## α-quartz SiO2 (P3221), B on Si's site next to Mg on Si's site
r2SCAN results
binding energy Eb (energy cost of separating the pair) for B_Si^{-1} + Mg_Si^{-1} → (B_Si–Mg_Si)^{-2}: 0.01 eV

## ScAg3Au12 (P4/mmm)
r2SCAN results
Sc 3d partial density of states at the Fermi level per eV per Sc atom: 0.85
Ag 4d partial density of states at the Fermi level per eV per Ag atom: 0.025
Au 5d partial density of states at the Fermi level per eV per Au atom: 0.11

## CuW0.875Mo0.125O4 (P-1), random alloy
HSE06 results
calculated bandgap: 3.42 eV

## Ca2GeSi (P2_1/m)
r2SCAN results
N(EF): 0.36 per eV per atom

## SrCu2(BO3)2 (I-42m)
r2SCAN results
total magnetic moment per atom: 0.00 μB per atom

## Al5P3Se3 (Pmm2)
r2SCAN results
G-modulus: 34.7 GPa
modulus of elasticity in tension: 87.4 GPa
Poisson's ratio σ: 0.26
density ρ: 3.11 g/cm^3
inverse volume compressibility: 60.5 GPa
universal anisotropy: 0.98

## Fe4Zn5 (I4/mmm)
r2SCAN results
remark: metallic, and in good metals electrons carry most of the heat
electronic thermal conductivity at room temperature from the Wiedemann–Franz law (PBEsol): 67 W/(m·K)
Pugh's ratio B/G: 2.53
vl: 4.93 km s⁻¹
shear sound velocity: 2.51 km s⁻¹
Debye sound velocity vD: 2.81 km s⁻¹
T_Debye: 358 K
κL,min: 1.0 W/(m·K)

## MnLaSbO6 (P312)
harmonic phonons (r²SCAN, with PBEsol+U's Born charges) results
vibrational zero-point energy at the r²SCAN level: 70.3 meV atom⁻¹
maximum phonon frequency (r2SCAN): 713 cm^-1
ω_min at cell-doubling q-points (r2SCAN, negative if imaginary): 36 cm^-1
upper edge divided by lower edge of the lowest-frequency gap in the r2SCAN phonon spectrum (set to 1 without a gap): 1.03
harmonic vibrational heat capacity per unit volume at 298 K calculated with r2SCAN: 2.325 MJ/(m³·K)

## Y5SrSe6 (C2/m)
r²SCAN+rVV10 results
imaginary part of the interband dielectric function at 3 eV: 1.1
imaginary part of the interband dielectric function at 5 eV: 6.6

## Rh5NbTi2 (Pbam)
r2SCAN results
main component Vzz of the EFG tensor at Ti: -1.08 ×10²¹ V/m²
electric field gradient asymmetry η at the titanium nucleus: 0.64
size of the Ti NMR quadrupolar coupling CQ: 6.45 MHz
highest ν_NQR(Ti): 1.32 MHz
main component Vzz of the EFG tensor at Nb: 4.16 ×10²¹ V/m²
electric field gradient asymmetry η at the niobium nucleus: 0.33

## Ca4GeI4 (C2/m)
HSE06 results
calculated bandgap: 1.11 eV

## SnZrO4 (P2/m), temperature: 300, grain: 20
Boltzmann equation in PET-MAD, on a structure that the potential relaxed and DFT didn't results
κC/(κP + κC) at room temperature (phonon BTE, ML potential): 3.74 %
four-phonon scattering fraction for heat-carrying phonons at room temperature (BTE, MLIP): 4.7 %
mean free path above which phonons carry half of the heat at room temperature (Boltzmann transport, machine-learned potential): 43.0 nm
κph(300 K) along a from Boltzmann transport with a machine-learned force field: 15.97 W/(m·K)
κph,b (300 K, MLIP + BTE): 22.88 W/(m·K)
κph ∥ c (300 K, BTE, ML potential): 18.34 W/(m·K)

## stannite GaZn2CuSe4
r2SCAN results
elastic constant C11: 93.2 GPa
elastic constant C12: 54.5 GPa
elastic constant C13: 54.9 GPa
elastic constant C33: 93.7 GPa
elastic constant C44: 42.5 GPa
elastic constant C66: 43.0 GPa

## La2Cu2GeSn (P-6m2)
PBEsol results
resistivity–mean free path product in the basal plane: 34.53 10⁻¹⁶ Ω m²
ρλ figure of merit for c-axis transport: 98.92 10⁻¹⁶ Ω m²
νH: 0.265
longitudinal sound velocity vl (polycrystalline): 4.344 km s⁻¹
polycrystalline shear wave velocity: 2.456 km s⁻¹
Debye temperature from elastic constants: 287.2 K

## HgLi2GeS2Se2 (C2)
HSE06 results
calculated bandgap: 2.30 eV

## C12H14Cl2N2O8 (P-1)
r²SCAN+rVV10 results
calculated hydrostatic deformation potential of the lowest direct gap (dE/d ln V): -1.10 eV
inverse volume compressibility: 16.5 GPa

## Pt3IrBa2Ge4 (P-4m2)
r2SCAN results
shortest Pt–Ge bond length: 2.54 Å
shortest Ir–Ge bond length: 2.55 Å
shortest Ba–Pt bond length: 3.40 Å

## Pt2Ba6P (C2/m)
r²SCAN+rVV10 results
Ba 5d partial density of states at the Fermi level per eV per Ba atom: 0.42
Pt 5d partial density of states at the Fermi level per eV per Pt atom: 0.028
P 3p partial density of states at the Fermi level per eV per P atom: 0.16

## Li4MgCo3O8 (C2/m)
r²SCAN+U results
remark: One compound that might be among its lowest competing phases, Li14MgCo13O28 (from the Materials Project, space group P-1, with 56 atoms in its primitive cell), went uncalculated, so the energy above the hull may be too low
formation energy relative to the convex hull: 21 meV atom⁻¹

## marcasite FeS2, N incorporated on the S sublattice, in the growth regime where the defect forms most readily
r²SCAN with HSE06 band edges results
formation energy (charge +1, Fermi level at VBM): 2.52 eV
formation energy (charge 0, Fermi level at VBM): 3.17 eV
formation energy (charge -1, Fermi level at VBM): 4.22 eV

## Sn4BiGd3O14 (R-3m)
r2SCAN results
mean atoms-in-molecules (AIM) basin volume for Gd: 14.5 Å³
mean atoms-in-molecules (AIM) basin volume for Bi: 17.2 Å³
mean atoms-in-molecules (AIM) basin volume for Sn: 10.0 Å³
mean atoms-in-molecules (AIM) basin volume for O: 13.5 Å³

## AgMgSc3 (Cmcm)
r2SCAN results
3d-projected electron count per Sc site in the occupied bands: 1.9
DOS-weighted average of E − EF over occupied Sc 3d states: -1.07 eV
4d-projected electron count per Ag site in the occupied bands: 9.7
DOS-weighted average of E − EF over occupied Ag 4d states: -5.06 eV

## C6H6CdINO3 (P-1)
r²SCAN+rVV10 results
electron density-of-states effective mass: 7.0 mₑ
conduction band effective density of states Nc at room temperature: 4.7e+20 cm^-3
energy separation to the next conduction band: 0.10 eV
effective mass of holes: 9.6 mₑ
hole DOS effective mass: 11 mₑ
effective density of states in the valence band at room temperature: 8.6e+20 cm^-3

## GaNaCs2Cl6 (P-3m1)
r²SCAN+rVV10 results
size of the Na NMR quadrupolar coupling CQ: 0.824 MHz
highest ν_NQR(Na): 0.412 MHz
main component Vzz of the EFG tensor at Ga: -0.057 ×10²¹ V/m²
electric field gradient asymmetry η at the gallium nucleus: 0.00
size of the Ga NMR quadrupolar coupling CQ: 0.236 MHz
highest ν_NQR(Ga): 0.118 MHz